Computed values

GaScO3 in P63/mmc, keeping the ScInO3 lattice | DFT (r2SCAN) | calculated band gap: 1.92 eV
Mg2CdZnO4 in P-4m2, +1% uniaxial strain along [001] | hybrid DFT (HSE06) | calculated band gap: 2.91 eV
Cr7Ge in R-3m | DFT (r2SCAN) | calculated band gap: 0.00 eV
ordered CuInTe0.25Se0.75S in P1 | DFT-PBEsol | calculated band gap: 0.00 eV
Ho21Cs6S34Cl in C2/m | hybrid DFT (HSE06) (remark: 4f levels left out) | calculated band gap: 2.76 eV
HgO in Pnma | hybrid DFT (HSE06) | calculated band gap: 2.86 eV; vs observed: band gap 2.19 eV (photoconductivity)
Sm2O2Te in I4/mmm | r2SCAN+rVV10 (remark: 4f levels left out) | calculated band gap: 1.80 eV
Mn2Fe3Tl4 in P-3m1, at 12 GPa | DFT (r2SCAN) | calculated band gap: 0.00 eV
Ga2Mn2Si, (0001) thin film, about 10 Å thick, orientation given in the ordered crystal's axes, with lead in place of the outermost gallium | DFT-PBEsol | calculated band gap: 0.00 eV
Hg2TeBr3 in P21/c | hybrid DFT (HSE06) | calculated band gap: 2.71 eV; vs observed: band gap 2.03 eV (optical absorption edge)
CoY5Te4 in I4/m | hybrid DFT (HSE06) | calculated band gap: 0.49 eV
MoTa2S4Se2 in P-6m2, +3% (0001) biaxial strain | hybrid DFT (HSE06) | calculated band gap: 0.00 eV
Al4PtRu3 in R-3m, -1.5% (0001) biaxial strain | DFT-PBEsol | calculated band gap: 0.00 eV
LaHBrF in R-3m | hybrid DFT (HSE06) | calculated band gap: 5.20 eV
Zr3TeSe5 in P31m, on the lattice of Ti3TeSe5 | HSE12s | calculated band gap: 0.00 eV
Al8Ir2V(001) surface in Immm, 5.5 Å thick | TM | calculated band gap: 0.00 eV
Co2YSi2 in I4/mmm | HISS | calculated band gap: 0.00 eV
ordered Sr0.5Ca0.5SnO3 in P4/mmm | hybrid DFT (HSE06) | calculated band gap: 3.34 eV
MoV6 in R-3 | hybrid DFT (HSE06) | calculated band gap: 0.00 eV
Ag2SrTe2 in I4/mmm | evGW0@r2SCAN | calculated band gap: 1.30 eV
K2CaCd2S4 in C2/m | hybrid DFT (HSE06) | calculated band gap: 2.71 eV
UCe6S12 in R-3 | r2SCAN+rVV10 | calculated band gap: 0.00 eV
Tl2VF4 in I4/mmm, (001) biaxial strain, ε∥ = +2.4%, ε⊥ = 0 | HISS | calculated band gap: 2.25 eV
In4GaAs5 in R3m | TM | calculated band gap: 0.00 eV; vs observed: In0.8Ga0.2As (alloy, zinc blende, F-43m): band gap 0.56 eV (film, 77 K, photoluminescence)
IrMo2O6 in P-3m1, at a pressure of 5 GPa | OFR2 (remark: not the ground state) | calculated band gap: 0.00 eV
HfSn3O8 in Pm, on the lattice of HfTi3O8 | hybrid DFT (HSE06) | calculated band gap: 3.92 eV
ordered Mg0.25Cd0.25Zn0.5O in I-42m | hybrid DFT (HSE06) | calculated band gap: 2.48 eV
SnAl2Te in I-42d | hybrid DFT (HSE06) | calculated band gap: 1.64 eV
In3SbSe3 in Pm | hybrid DFT (HSE06) | calculated band gap: 1.39 eV
GaAuPd2O5 in P2/m | DFT (r2SCAN) | calculated band gap: 0.00 eV
CdBiSb in P1 | hybrid DFT (HSE06) | calculated band gap: 0.00 eV
MnPS4 in P-1 | hybrid DFT (HSE06) | calculated band gap: 1.12 eV